Formula	Symmetry	Method	Volume [Å³/atom]	experiment
CuInTe2	I-42d	HSE06+D3	29.0	volume = 29.33 Å³/atom (diffraction)
monoclinic RaIn2O4	P21/m	r²SCAN	16.3	-
tetragonal AuAgIn4	P4/mmm	PET-OMAD-S (machine-learned potential)	23.4	-
tetragonal Nb5Ga2Al	I4/mcm	r²SCAN	17.1	-
cubic Ca4Rh7As6	Im-3m	r²SCAN	17.1	-
tetragonal PtRu8	I4/mmm	GFN1-xTB (tight binding)	14.5	-
RbTl2BrF2	P21/m	r2SCAN+rVV10	26.7	-
delafossite CoPdO2	R-3m	MS2	10.2	-